Computed values

1. bismuth zinc oxyborate (Pba2, #32): DFT-PBE cell parameter along the b axis 11.134 Å, c-axis length 4.954 Å [observed: a = 10.823, b = 11.016, c = 4.884 Å (293 K, diffraction, on the paper's own axes)]
2. C$_{3}$NH$_{5}$Br, ultrathin sheet: hybrid DFT (HSE06) cell parameter along the b axis 8.957 Å, z$_{max}$ − z$_{min}$ of the atomic positions 4.347 Å